{"formula": "Li3Mn2O5", "sg": "P-1", "xc": "r2SCAN+U", "maximum local magnetic moment [Bohr magnetons]": 3.26, "μ_0M_s [T]": 0.00, "energetic preference for ferromagnetism over the lowest-lying alternative ordering [meV per magnetic atom]": -9.6}
{"formula": "Li2MnOSe", "sg": "P4_2/mmc", "xc": "r²SCAN", "maximum local magnetic moment [Bohr magnetons]": 3.89, "μ_0M_s [T]": 0.00, "energetic preference for ferromagnetism over the lowest-lying alternative ordering [meV per magnetic atom]": -74}
{"formula": "ScZrCuZn", "sg": "P4/nmm", "xc": "GGA-PBEsol", "maximum local magnetic moment [Bohr magnetons]": 0.17, "μ_0M_s [T]": 0.08, "unsigned degree of spin polarisation at EF [%]": 7, "energetic preference for ferromagnetism over the lowest-lying alternative ordering [meV per magnetic atom]": 4}
{"formula": "Na6Ni3Sn7O20", "sg": "P2_1/m", "xc": "r2SCAN+U", "remark": "the magnetic order is undecided", "maximum local magnetic moment [Bohr magnetons]": 1.69, "μ_0M_s [T]": 0.00, "energetic preference for ferromagnetism over the lowest-lying alternative ordering [meV per magnetic atom]": 0.0}
{"formula": "SnVO4", "sg": "Cmmm", "xc": "r2SCAN+U", "maximum local magnetic moment [Bohr magnetons]": 0.83, "μ_0M_s [T]": 0.18, "energetic preference for ferromagnetism over the lowest-lying alternative ordering [meV per magnetic atom]": 1}
{"formula": "Mn2HF3", "sg": "Amm2", "xc": "r2SCAN+U", "maximum local magnetic moment [Bohr magnetons]": 4.07, "μ_0M_s [T]": 0.00, "energetic preference for ferromagnetism over the lowest-lying alternative ordering [meV per magnetic atom]": -29}
{"formula": "NaTl2FeCl6", "sg": "Fm-3m", "xc": "r2SCAN+rVV10", "maximum local magnetic moment [Bohr magnetons]": 3.98, "μ_0M_s [T]": 0.00, "energetic preference for ferromagnetism over the lowest-lying alternative ordering [meV per magnetic atom]": -8.7}
{"formula": "YMnO3", "sg": "P2_1/m", "xc": "r²SCAN", "maximum local magnetic moment [Bohr magnetons]": 3.18, "μ_0M_s [T]": 0.00, "energetic preference for ferromagnetism over the lowest-lying alternative ordering [meV per magnetic atom]": -30, "observed": "YMnO3 (hexagonal, P63cm): ordered moment = 3.24 μB (for Mn, 6 K, neutron powder diffraction), saturation moment per atom = 0.04 μB (in a saturating field, average per Mn over oxygen-deficient strained film on Al2O3 with coexisting ferromagnetic and antiferromagnetic regions, SQUID magnetometry)"}
{"formula": "Lu7Y2Pd5Cu2", "sg": "P4mm", "xc": "r²SCAN", "remark": "the magnetic order is undecided", "maximum local magnetic moment [Bohr magnetons]": 0.19, "μ_0M_s [T]": 0.02, "unsigned degree of spin polarisation at EF [%]": 6, "energetic preference for ferromagnetism over the lowest-lying alternative ordering [meV per magnetic atom]": -2}
{"formula": "KNaFeO3", "sg": "Cmcm", "xc": "r2SCAN+U", "maximum local magnetic moment [Bohr magnetons]": 3.13, "μ_0M_s [T]": 0.00, "energetic preference for ferromagnetism over the lowest-lying alternative ordering [meV per magnetic atom]": -102}
{"formula": "3R-AgFeO2", "xc": "GGA-PBE", "maximum local magnetic moment [Bohr magnetons]": 3.60, "μ_0M_s [T]": 0.00, "energetic preference for ferromagnetism over the lowest-lying alternative ordering [meV per magnetic atom]": -153}
{"formula": "Na2V3O6", "sg": "C2/m", "xc": "GGA-PBE", "maximum local magnetic moment [Bohr magnetons]": 0.78, "μ_0M_s [T]": 0.10, "unsigned degree of spin polarisation at EF [%]": 89, "energetic preference for ferromagnetism over the lowest-lying alternative ordering [meV per magnetic atom]": 0.0}